Calculated properties

compound	symmetry	theory	average volume per atom [Å³/atom]	experiment
Lu2S2Te	Immm	optB88-vdW	28	-
rhombohedral MgS	No. 160	PET-OMat-S (machine-learned potential)	23	MgS (Fm-3m): volume = 17.61 Å³/atom (diffraction)